{"compound": "Pd3Be", "space_group": "Cmcm", "system": "(021) surface, ending in Pd over Be", "method": "r2SCAN", "outward relaxation of surface Pd atoms relative to the slab center [Å]": -0.25}
{"compound": "Ca-Zn-Ga compound Ca₂ZnGa", "space_group": "Amm2", "method": "r2SCAN", "occupation n_3d per Zn atom": 10, "normalized first moment of the occupied Zn 3d projected density of states about E_F [eV]": -7.19, "occupation n_4s per Ga atom": 1.7, "normalized first moment of the occupied Ga 4s projected density of states about E_F [eV]": -5.88, "occupation n_4p per Ga atom": 3.4, "normalized first moment of the occupied Ga 4p projected density of states about E_F [eV]": -1.48}
{"compound": "NaF (sodium fluoride)", "space_group": "P6₃/mmc", "method": "PBE0", "computed minimum direct energy gap [eV]": 8.424, "measured": "NaF (Fm-3m): band gap = 11.5 eV"}
{"compound": "C₁₃H₁₀AgF₃N₄O₃S", "space_group": "P1̄", "method": "r2SCAN+rVV10", "mean net atomic charge of Ag from Bader analysis [e]": 0.63, "mean net atomic charge of C from Bader analysis [e]": 0.40, "mean net atomic charge of O from Bader analysis [e]": -1.40, "mean net atomic charge of N from Bader analysis [e]": -1.05, "mean net atomic charge of H from Bader analysis [e]": 0.11, "mean net atomic charge of S from Bader analysis [e]": 3.50}
{"compound": "AgYBaSe₂S", "space_group": "Cmcm", "system": "electron carriers", "method": "r2SCAN + SOC", "S at carrier concentration 1e+18 cm⁻³ and T = 900 K [uV/K]": -591, "S at carrier concentration 1e+19 cm⁻³ and T = 900 K [uV/K]": -394, "S at carrier concentration 1e+20 cm⁻³ and T = 900 K [uV/K]": -206, "S at carrier concentration 1e+21 cm⁻³ and T = 900 K [uV/K]": -69}
{"compound": "Sn₂Cs₂Cl₅I", "space_group": "Amm2", "system": "biaxial ε_∥ = -1%, (001) plane", "method": "MACE-MPA-0 (machine-learned potential)", "remark": "without LO-TO splitting", "maximum zone-center phonon frequency (no LO-TO splitting) [cm-1]": 248}
{"compound": "magnesium mercury cadmium sulfide Mg₂HgCdS₄", "space_group": "I4̄2m", "system": "(001) slab, a half-occupied layer of HgCd termination above 2 S, from the bulk band edges", "method": "r2SCAN", "surface ionization potential [eV]": 6.5}
{"compound": "Mg₂GeO₄ (magnesium orthogermanate)", "space_group": "Cmc2₁", "method": "r2SCAN", "volume per atom [Å³ per atom]": 9, "measured": "Mg2GeO4 (Fd-3m): volume = 10.01 Å³/atom (diffraction)"}
{"compound": "ordered LaSe₀.₂S₀.₈", "space_group": "Immm", "method": "r2SCAN+rVV10", "reflectivity (450 nm) [%]": 25, "reflectivity (550 nm) [%]": 23, "reflectivity (633 nm) [%]": 61, "reflectivity (650 nm) [%]": 65}
{"compound": "calcium iridium palladium germanide CaIrPdGe₂", "space_group": "I4̄m2", "method": "r2SCAN", "bulk modulus K [GPa]": 107}
{"compound": "barium copper oxide BaCu₃O₄", "space_group": "Cmmm", "method": "r2SCAN", "electron effective mass [m0]": 1.10}
{"compound": "GeVO4", "space_group": "I41md", "method": "r2SCAN+U", "Ge root mean square displacement (1D RMSD) at 0 K [Å]": 0.033, "V root mean square displacement (1D RMSD) at 0 K [Å]": 0.037, "O root mean square displacement (1D RMSD) at 0 K [Å]": 0.050}